Compound & Space group & System & Functional & Emission energy E_em of Mn²⁺ [eV] \\
\hline
CaB2O4-I & - & - & a hybrid's calculation of manganese's light (HSE06 ΔSCF on r2SCAN+U's structure, scaled to measurement) & 2.32 \\
monoclinic Mg2CdS3 & C2/m & ion: Mn2+, site: Cd & a hybrid's calculation of manganese's light (HSE06 ΔSCF on r2SCAN+U's structure, scaled to measurement) & 1.95 \\